[experimental] NiTe2 (P-3m1, Z = 1, diffraction): unit-cell volume = 68.81 Å³
[experimental] C2H6O4N5Cl (P-1, Z = 2, 150 K, diffraction): unit-cell volume = 352.8 Å³
[experimental] Cs2Mo15S19 (R-3c, hexagonal axes, 216 atoms per cell, 293 K, diffraction): unit-cell volume = 4411 Å³
[experimental] LiNdGe2 (Pnma, 16 atoms per cell, 200 K, diffraction): unit-cell volume = 325.7 Å³
[experimental] Ti5P3 (Mn5Si3 type, P63/mcm, 16 atoms per cell, single crystal): unit-cell volume = 230.1 Å³
[experimental] CdSe (cubic, F-43m, Z = 4): unit-cell volume = 221.7 Å³
[experimental] CaB6 (CaB6 type, Pm-3m, 7 atoms per cell, 300 K, X-ray diffraction): unit-cell volume = 71.58 Å³
[experimental] CsCSN (Pnma, 16 atoms per cell, diffraction): unit-cell volume = 420.9 Å³
[experimental] Al5Co2 (P63/mmc, Z = 4): unit-cell volume = 387.6 Å³
[experimental] Rb2IrCl6 (Fm-3m, 36 atoms per cell, powder): unit-cell volume = 975 Å³
[experimental] PbTiO3 (tetragonal perovskite, P4mm, Z = 1): unit-cell volume = 63.13 Å³
[experimental] ZnAu (Pm-3m, Z = 1, diffraction): unit-cell volume = 32.46 Å³